[measured] SrNiSn2 (Cmcm, 16 atoms per cell, single crystal, single-crystal X-ray diffraction): unit cell volume = 388.6 Å³, or 24.29 Å³ per atom
[measured] C5H3NS5Cl2 (P-1, Z = 4, 298 K, diffraction): unit cell volume = 1092 Å³, or 17.06 Å³ per atom
[measured] SrCuF4 (KBrF4 type, I4/mcm, Z = 4): unit cell volume = 339.8 Å³, or 14.16 Å³ per atom
[measured] Ti(SnO2)2 (P42/mbc, 28 atoms per cell, X-ray diffraction): unit cell volume = 427.1 Å³, or 15.25 Å³ per atom
[measured] Cu9Fe9S16 (mooihoekite, P-42m, Z = 1): unit cell volume = 601.1 Å³, or 17.68 Å³ per atom
[measured] Tb3Ni13B2 (P6/mmm, Z = 1, diffraction): unit cell volume = 231.4 Å³, or 12.86 Å³ per atom
[measured] K4Sn23 (Pm-3n, 54 atoms per cell, diffraction): unit cell volume = 1741 Å³, or 32.24 Å³ per atom
[measured] Ba3PbO (antiperovskite, Pm-3m, 5 atoms per cell): unit cell volume = 162.7 Å³, or 32.54 Å³ per atom
[measured] CuH12C6N2O5 (P212121, Z = 4, 296 K, diffraction): unit cell volume = 906.2 Å³, or 8.71 Å³ per atom
[measured] Fe2P3H3O9 (P63/m, 34 atoms per cell, diffraction): unit cell volume = 411.3 Å³, or 12.10 Å³ per atom
[measured] ZrMn2 (C14, P63/mmc, 12 atoms per cell, X-ray diffraction): unit cell volume = 181.4 Å³, or 15.12 Å³ per atom
[measured] GdCo5 (P6/mmm, 6 atoms per cell, diffraction): unit cell volume = 84.75 Å³, or 14.12 Å³ per atom